Simulation summary

| formula | symmetry | case | functional | volume [Å3/atom] | measured |
|---|---|---|---|---|---|
| L12 Pt<sub>3</sub>In | - | - | vdW-DF | 17.6 | volume 15.86 Å³/atom (diffraction) |
| potassium tantalum molybdenum oxide KTaMoO<sub>6</sub> | No. 100 | - | r2SCAN+rVV10 | 13.4 | - |
| L12 Fe<sub>3</sub>Pt | No. 221 | (111) plane strained biaxially by -1.5% | hybrid DFT (HSE06) | 13.5 | unstrained Fe3Pt (Pm-3m): volume 12.97 Å³/atom (diffraction) |
| C5FeO5 | C2/c | at 2 GPa | r2SCAN+rVV10 | 13.2 | C5FeO5 (C2/c) at ambient pressure: volume 16.01 Å³/atom (diffraction) |